Within r2SCAN+rVV10, trigonal lanthanum gadolinium oxide in P3m1, trigonal is found to have a largest spin moment on one atom of 6.756 μB.
Within rev-vdW-DF2, a sheet of Cr$_{2}$Se$_{2}$Te (two layers, turned 180°, Te over Se) is found to have a largest spin moment on one atom of 2.992 μB.
Within PBE+U, tetragonal VGaSr$_{3}$O$_{7}$ in I4mm, tetragonal is found to have a largest spin moment on one atom of 0.000 μB.
Within PBE+U, hexagonal GeMn$_{4}$O$_{7}$ in P6$_{3}$, hexagonal is found to have a largest spin moment on one atom of 4.590 μB.
Gd10Os3Ru3Zn4 in R3 was studied in PBE+U, where its largest spin moment on one atom equals 6.960 μB.
Fe4NiPtB6 in Amm2 (1 + 1 superlattice) was studied in r2SCAN meta-GGA, where its largest spin moment on one atom equals 1.593 μB.
Within RPBE, monoclinic ZnMnS$_{2}$ in Cm, monoclinic (+0.5% biaxial strain in the (001) plane) is found to have a largest spin moment on one atom of 4.049 μB.
Bi2Mn2O3Se2 in I4/mmm (+1% uniaxial strain along [100]) was studied in HSE06 hybrid DFT (remark: not the ground state), where its largest spin moment on one atom equals 3.998 μB.
TaTiCo4Al2 in P4/mmm (1 + 1 superlattice) was studied in revPBE (remark: doubtful), where its largest spin moment on one atom equals 0.316 μB.
Within PBE+U, Fe2Al2As2O9 in Pbam is found to have a largest spin moment on one atom of 4.310 μB.
Within r2SCAN meta-GGA, rhombohedral GdB$_{3}$C$_{3}$ in R3m, rhombohedral is found to have a largest spin moment on one atom of 6.891 μB.
rhombohedral VHfN$_{2}$ in R3m, rhombohedral was studied in r2SCAN meta-GGA (remark: doubtful: differences from other cells or methods may come from unequal k-meshes, smearings or other settings), where its largest spin moment on one atom equals 1.158 μB.
Within DFT (PBEsol), a v$_{\mathrm{In}}^{0}$ center (next to 1 N) in rhombohedral In$_{4}$NP$_{2}$As in R3m, rhombohedral (32-atom cell) is found to have a largest spin moment on one atom of 0.300 μB.
Within DFT (PBEsol), BaSrMnWO6 in R-3m, No. 166 (2/2 superlattice) is found to have a largest spin moment on one atom of 4.134 μB.
A sheet of Ce$_{2}$TeI$_{2}$ was studied in PBEsol+D3, where its largest spin moment on one atom equals 0.895 μB.
Within HSE06 hybrid DFT, orthorhombic Co$_{2}$Ca$_{2}$O$_{5}$ in Pbam, orthorhombic is found to have a largest spin moment on one atom of 1.728 μB.
Within DFT (PBE), Cs6Cr2O5 in Cm (+1% uniaxial strain along [100]) is found to have a largest spin moment on one atom of 1.951 μB, an energy relative to the unstrained cell of 0.088 meV/atom and a uniaxial stress, positive in tension of 0.184 GPa.
orthorhombic AlCo$_{2}$O$_{4}$ in Imma, orthorhombic was studied in r2SCAN meta-GGA, where its largest spin moment on one atom equals 2.620 μB.
Mn6PtGe2O9 in Fm-3m was studied in PBE+U, where its largest spin moment on one atom equals 4.560 μB.
Within PW91, monoclinic CrCsAs$_{2}$Te$_{7}$ in C2, monoclinic is found to have a largest spin moment on one atom of 3.055 μB.
Within r2SCAN meta-GGA, GeFe2O4 in I41/amd is found to have a largest spin moment on one atom of 3.630 μB. Experimentally, GeFe2O4 (Fd-3m) has an ordered moment of 3 μB (for Fe, give or take 0.1, in a non-coplanar order with six propagation vectors, by neutron diffraction, on a single crystal).
rhombohedral lanthanum ferrite was studied in revPBE, where its largest spin moment on one atom equals 3.560 μB. Experiment gives LaFeO3 (orthorhombic perovskite, Pnma) an ordered moment of 4.6 μB (for Fe).
Within PW91, cubic NiMnO$_{2}$ in Fd$\bar{3}$m, cubic (remark: not the ground state) is found to have a largest spin moment on one atom of 4.225 μB.
The (100) surface of MnPBr in Pca21 (8.8 Å film) was studied in DFT-LDA (remark: not the ground state), where its largest spin moment on one atom equals 3.985 μB.
monoclinic Mn$_{5}$O$_{8}$ in C2/m, monoclinic was studied in HSE06 hybrid DFT, where its largest spin moment on one atom equals 3.913 μB. As measured, it has an ordered moment of 2.4 μB (for Mn, 9 K, neutron powder diffraction).
RbNiCl3 in P63/mmc was studied in rVV10+U, where its largest spin moment on one atom equals 1.645 μB. Measurements on it find an ordered moment of 1.2 μB (for Ni, neutron diffraction).
Within DFT (PBEsol), tetragonal CdCoPb$_{2}$O$_{4}$ in P4/mmm, tetragonal (remark: doubtful) is found to have a largest spin moment on one atom of 1.667 μB.
Within r2SCAN meta-GGA, rhombohedral bismuth ferrite (at 10 GPa) is found to have a largest spin moment on one atom of 3.934 μB. When BiFeO3 (perovskite, R3c) at ambient pressure is measured, the ordered moment is 3.7 μB (for Fe, neutron diffraction).
monoclinic ZnMnSb$_{2}$O$_{7}$ in C2, monoclinic (+1.6% uniaxial strain along [010]) was studied in HSEsol, where its largest spin moment on one atom equals 4.570 μB.
monoclinic cuprous chromite in C2/m, monoclinic (at 10 GPa) was studied in mBJ, where its largest spin moment on one atom equals 2.680 μB. As measured, CuCrO2 (R-3m) at ambient pressure has an ordered moment of 2.8 μB (single crystal, for Cr, 5 K, neutron diffraction).
hexagonal Cr$_{4}$BaO$_{9}$ in P$\bar{6}$c2, hexagonal was studied in r2SCAN meta-GGA, where its largest spin moment on one atom equals 2.880 μB.
Within PBE+U, Gd3EuB24 in P4/mmm is found to have a largest spin moment on one atom of 6.890 μB.